Calculations on ZrAuIn in #216 (on the lattice of TiAuIn) with MN12-SX yield a theoretical band gap of 1.0 eV.
With HSE06, we obtain for CuBeF5 in C2/c a theoretical band gap of 3.9 eV.
With HSE06, we obtain for HfVNi4Si4 in #65 a theoretical band gap of 0.0 eV.
With r²SCAN0, we obtain for B8 BaO a theoretical band gap of 4.8 eV. Experimentally, BaO (Fm-3m) has a band gap of 3.95 eV.
With HSE06, we obtain for a chemically disordered alloy of Mo(Se1−xOx)2 (x = 0.0715) in #160 a theoretical band gap of 1.5 eV.
With HSE06, we obtain for MgHgSe2 in #11 a theoretical band gap of 1.3 eV.
With HSE06, we obtain for SrCu2S2 in #139 a theoretical band gap of 2.2 eV.
With r2SCAN, we obtain for SrAcGa3 in #63 a theoretical band gap of 0.0 eV.
With r²SCAN+rVV10, we obtain for Bi4TeS5 in #11 a theoretical band gap of 0.8 eV.
With HSE06, we obtain for YVF7 in #14 a theoretical band gap of 3.4 eV.
Calculations on a (100)-oriented surface of FePd2Cu in #139 (9.7 Å film) with HISS yield a theoretical band gap of 0.0 eV.
With mBEEF, we obtain for LuFeC2 in #129 a theoretical band gap of 0.0 eV.
Calculations on BaLaFe2O6 in #123 with r2SCAN yield a theoretical band gap of 0.0 eV.
Calculations on Ti2RuO6 in P42/mnm with HSE06 yield a theoretical band gap of 2.0 eV.
Calculations on Sc2InGaN4 in Amm2 with PBEsol0 yield a theoretical band gap of 3.3 eV.
Calculations on La5Co2Ga in #140 with r2SCAN yield a theoretical band gap of 0.0 eV.